MgAl2S4 (R-3m)
functional: G0W0 with the Bethe-Salpeter equation (from r²SCAN)
remark: estimated for the indirect exciton, with the direct one at 3.83 eV
calculated optical bandgap at the G0W0/BSE level: 3.68 eV
experiment: MgAl2S4 (Pnma): band gap = 4.33 eV (single crystal, 13 K, optical absorption)

In2Ba3O5Cl2 (I4/mmm, tetragonal)
functional: G0W0 with the Bethe-Salpeter equation (from r²SCAN)
remark: estimated for the indirect exciton, with the direct one at 3.93 eV
calculated optical bandgap at the G0W0/BSE level: 3.08 eV